{"formula": "zircon-type terbium vanadate", "xc": "DFT-LDA", "modulus of elasticity in shear (isotropic) [GPa]": 53.1, "polycrystalline Young's modulus E [GPa]": 143, "Poisson's ratio (polycrystalline average)": 0.346, "C11 [GPa]": 282, "C12 [GPa]": 57.0, "C13 [GPa]": 95.2, "experimental value": "C11 = 240 GPa, C12 = 55 GPa"}
{"formula": "L12 scandium trialuminide", "xc": "r2SCAN meta-GGA", "modulus of elasticity in shear (isotropic) [GPa]": 79.7, "polycrystalline Young's modulus E [GPa]": 186, "Poisson's ratio (polycrystalline average)": 0.170, "C11 [GPa]": 198, "C12 [GPa]": 42.4, "C13 [GPa]": 42.4, "experimental value": "shear modulus = 68 GPa, Young's modulus = 164.2 GPa (polycrystal, ultrasonic pulse echo), Poisson's ratio = 0.201"}
{"formula": "antifluorite Mg2Ge", "sg": "Fm-3m", "xc": "vdW-DF2", "modulus of elasticity in shear (isotropic) [GPa]": 38.4, "polycrystalline Young's modulus E [GPa]": 89.3, "Poisson's ratio (polycrystalline average)": 0.164, "C11 [GPa]": 97.2, "C12 [GPa]": 17.8, "C13 [GPa]": 17.8, "experimental value": "shear modulus = 46.8 GPa (Voigt average from measured stiffnesses), C11 = 118 GPa (single crystal, 298 K, adiabatic), C12 = 23 GPa"}
{"formula": "geikielite (magnesium titanate)", "xc": "DFT-LDA", "modulus of elasticity in shear (isotropic) [GPa]": 94.8, "polycrystalline Young's modulus E [GPa]": 243, "Poisson's ratio (polycrystalline average)": 0.284, "C11 [GPa]": 351, "C12 [GPa]": 156, "C13 [GPa]": 102}
{"formula": "skutterudite CeOs₄P₁₂", "xc": "HSE06+D3", "modulus of elasticity in shear (isotropic) [GPa]": 138, "polycrystalline Young's modulus E [GPa]": 342, "Poisson's ratio (polycrystalline average)": 0.237, "C11 [GPa]": 405, "C12 [GPa]": 122, "C13 [GPa]": 122}
{"formula": "Ca₃Al₂Si₃O₁₂", "sg": "Ia3̄d", "xc": "HSEsol", "modulus of elasticity in shear (isotropic) [GPa]": 111, "polycrystalline Young's modulus E [GPa]": 275, "Poisson's ratio (polycrystalline average)": 0.239, "C11 [GPa]": 334, "C12 [GPa]": 96.4, "C13 [GPa]": 96.4, "experimental value": "shear modulus = 108.9 GPa (cubic garnet, single crystal, Brillouin spectroscopy), Poisson's ratio = 0.234 (295 K, Voigt-Reuss-Hill average of measured elastic constants), C11 = 322 GPa (295 K, Brillouin scattering), C12 = 91.2 GPa (grossular, garnet, single crystal, 298 K, 99 mol% grossular)"}